First-principles data

K₂Y₂HfSe₆ (C2/m) by r2SCAN+rVV10 shifted to the HSE06 gap → refractive index n for 589 nm light polarised normal to (001) 2.35, real part of the refractive index for E ∥ a at 589 nm 2.63, index of refraction for b-polarized light (589 nm) 2.65
BaInAlF₆ (P3m1), mobile electrons by HSE06 + SOC → S at carrier concentration 1e+18 cm⁻³ and T = 300 K -583 μV K⁻¹, S at carrier concentration 1e+19 cm⁻³ and T = 300 K -388 μV K⁻¹, S at carrier concentration 1e+20 cm⁻³ and T = 300 K -212 μV K⁻¹, S at carrier concentration 1e+21 cm⁻³ and T = 300 K -77 μV K⁻¹
Li₂Sc₂ZrSe₆ (C2/m) by r²SCAN → b-axis hole effective mass 0.35 m0, hole effective mass along the a axis 0.37 m0, out-of-plane hole effective mass (⊥ ab) 3.4 m0
V₄AlC₃ MAX phase, (10-12) facet by r²SCAN → specific surface energy 2.37 J/m^2
Li₂CaO₂ (P-3m1), temperature: 300 by Boltzmann equation in PET-MAD, on a structure that the potential relaxed and DFT didn't → average lattice thermal conductivity at 300 K from the Boltzmann transport equation with a machine-learned potential 10.83 W/m·K, highest principal lattice thermal conductivity at 300 K from the Peierls–Boltzmann equation with a machine-learned force field 11.23 W/m·K, smallest eigenvalue of κ_lat (ML potential, phonon BTE, T = 300 K) 10.04 W/m·K, highest-to-lowest directional ratio of lattice thermal conductivity κ_l at 300 K obtained by solving the BTE with a machine learning potential (MLP) 1.12, average lattice thermal conductivity without isotope scattering at 300 K from the Boltzmann transport equation with a machine-learned interatomic potential 11.00 W/m·K, mean ratio of phonon linewidth to phonon frequency at 300 K from the Boltzmann equation with MLIP force constants 2.43 %
TiCrMnAl (F-43m) by r²SCAN → wavelength at the reflectance minimum 400 nm, dip reflectivity R_dip 48 %
AgHg₂ScSe₄ (I-42m) by r²SCAN → E_f -0.69 eV per atom
Ho₇Co₆Sn₂₃ (P-3m1) by r²SCAN → interband imaginary permittivity ε″ at 3 eV 22, interband imaginary permittivity ε″ at 5 eV 8.7
CdAlAsTe (R3m) by SevenNet-l3i5 (machine-learned potential) → elastic stiffness constant C44 15.21 GPa, Poisson's ratio ν_H in the Hill approximation 0.328, speed of sound (longitudinal, polycrystalline) 3.817 km s⁻¹, polycrystalline transverse sound velocity 1.933 km s⁻¹, Debye temperature derived from elastic moduli 209.9 K
GeV4O8 (F-43m) by r²SCAN → compression modulus 132 GPa
PuO2 (Fm-3m), (331) surface, ending in O over Pu by r²SCAN → mean of the two principal surface stresses (tension positive) 2.0 N/m
Be₂ZnSSe₂ (Cmc2₁) by PBE0 → lowest Γ-point phonon frequency excluding acoustic modes (imaginary reported as negative) 84.48 cm-1
Sr2PtN2 (I4/mmm), at 300 K by r²SCAN → upper cut-off frequency enclosing 50% of the integrated spectral thermal conductivity κ(ω) for 100 nm grains 76 cm-1, upper cut-off frequency enclosing 90% of the integrated spectral thermal conductivity κ(ω) for 100 nm grains 156 cm-1
LiCrS₂ (P-3m1), evaluated at temperature T = 600 K by r²SCAN → heat-carrier mean free path (median) 8.8 nm, median velocity of the phonons responsible for heat conduction 3.6 km s⁻¹, median relaxation time of heat-carrying phonons 2.6 ps
La₃Ru₂Ge₄ (C2/m) by r²SCAN → CIELAB lightness L* 73, CIELAB a* 1, CIELAB b* (+ yellow, − blue) 0.00, C* (CIELAB color) 1
Cr₃SeI₄Cl₃ (P3m1) by r2SCAN + SOC → Cr orbital moment for magnetization along the c axis 0.019 μB, orbital moment μ_L of Cr for spins parallel to the a axis 0.017 μB
La₂Al₁₇ (R-3m) by r²SCAN → elongation at peak tensile stress 16 %, ideal strength under tension parallel to c 9.24 GPa
LaPt₃Sn (P4mm) by r²SCAN → average volume per atom 21.4 Å3/atom
Cs₂Bi₃ (Fmmm) by r2SCAN+rVV10 → E_f -0.43 eV per atom
Ac₅GaTe₈ (I-4) by r2SCAN+rVV10 → energy above the hull (EAH) 24 meV atom⁻¹, crystal binding energy relative to isolated atoms 4.74 eV per atom, theoretical density 7.53 g/cm^3, formation enthalpy with spin-orbit coupling -1.710 eV per atom
IrSnSe (P2₁/c) by PET-OMat-S (machine-learned potential) → average volume per atom 20.9 Å3/atom
MgPdTeO₆ (P-31c), evaluated at temperature T = 300 K by r²SCAN → lattice component of thermal conductivity (κ_l) 17 W/m·K, lattice contribution to thermal conductivity in the isotopically pure limit 17 W/m·K, κ_ph with boundary scattering for 100 nm grains 9.7 W/m·K, lattice thermal diffusivity 6.3 mm²/s, constant-volume volumetric heat capacity ρc_v 2.64 MJ/(m³ K), anharmonic linewidth/frequency (heat-capacity-weighted, %) 0.91
Ti₂NiSi₂ (C2/m) by r2SCAN, harmonic → maximum phonon frequency (r2SCAN) 473 cm-1, ω_min at cell-doubling q-points (r2SCAN, negative if imaginary) 65 cm-1, high-to-low edge ratio of the lowest-lying vibrational band gap at the r2SCAN level (1 if no gap opens) 1.1, volumetric lattice heat capacity C_V/V at 298 K from r2SCAN harmonic phonons 2.573 MJ/(m³·K)
ordered In₀.₂₅Al₀.₇₅N (Cm) by r²SCAN → slope of E_g(T) at 300 K from lattice expansion alone -0.07 meV/K, zero-point lattice expansion (ZPLE) contribution to the band gap ZPR -43 meV, thermal expansion contribution to the band gap renormalization at 300 K (including zero-point expansion) -53 meV
C₁₀H₁₈Br₂N₄Se₂Sn (P-1) by r2SCAN+D3(BJ) → average volume per atom 11.4 Å3/atom
CdSbP (C2), C(P) defect, at the chemical potential limit most favorable to the defect by r2SCAN+rVV10 with HSE06 band edges → ΔH_f (E_F = E_VBM + E_g/2) 2.79 eV
Sc4GaC2Pb (P-6m2) by LAK → mean density of states in a window of roughly ±0.2 eV centred on E_F 0.172 states/eV per atom
Fm-3m Al(100) on P6/mmm NbB2(10-11) by r2SCAN+rVV10 → separation work 2.49 J/m^2, shortest interatomic distance across the interface 2.17 Å, Φ(film) − Φ(substrate) 0.0621 eV
cuprite Cu₂O, Mg(Cu)-Hᵢ associate by r²SCAN (remark: the host may rearrange around Mg_Cu–H_i(+1)) → E_bind (Mg(Cu)• + Hᵢ× → (Mg(Cu)-Hᵢ)•, energy cost of separating the pair) 0.80 eV
hcp Ni (P63/mmc) by LDA → mean density of states in a window of roughly ±0.4 eV centred on E_F 1.698 states/eV per atom, spin polarization around the Fermi energy -64.88 %, largest on-site spin moment 0.632 μB [experiment: Ni (Fm-3m): ordered moment 0.62 μB (for Ni, neutron scattering)]
ScTaGa (P4/nmm) by SevenNet-l3i5 (machine-learned potential) (remark: without LO-TO splitting) → highest Γ-point phonon frequency 217 cm-1
Ge3TeSe2 (P3m1), Se vacancy, site 1c at 2/3 1/3 0.12 by r2SCAN+rVV10 with HSE06 band edges (remark: further charges may be stable) → 300 K emission peak width (FWHM) for capture of a VBM hole by the +1 charge state 0.24 eV